| Compound | Space group | System | Method | Cell volume per atom [Å³/atom] | experiment |
|---|---|---|---|---|---|
| VMo3S8 | Imm2, #44 | - | rev-vdW-DF2 | 17.6 | - |
| Pb3RuLa5 | P63/mcm, #193 | - | r²SCAN | 32.6 | - |
| Al2ScLaO6 | Imm2, #44 | biaxial ε_∥ = -0.8%, (001) plane | r²SCAN | 10.2 | - |
| Al5Co2Ta | I4/mmm, #139 | - | r²SCAN | 13.5 | - |
| WMoSe6 | P4/n, #85 | - | r²SCAN | 29.9 | - |
| HfAg | P4/nmm | - | MACE-MPA-0 (a learned potential that was trained on PBE), at its own relaxed structure and not DFT's | 19.4 | - |
| BiIr5 | C2/m, #12 | - | r²SCAN | 17.8 | - |
| Zr4Si2CN | P-3m1, #164 | biaxial ε_∥ = -0.75%, (0001) plane | r²SCAN | 15.7 | - |
| Os7U4Si6 | Im-3m, #229 | - | r²SCAN | 16.9 | - |
| Pb2SeTe | Imma, #74 | - | GFN1-xTB (tight binding) | 28.1 | - |
| delafossite AgInO2 | R-3m | -3% biaxial strain in the (11-20) plane | HSE06 | 14.4 | unstrained AgInO2 (R-3m): volume 14.63 Å³/atom (diffraction) |
| Pt2NiTa | Pmmn, #59 | - | r²SCAN | 14.5 | - |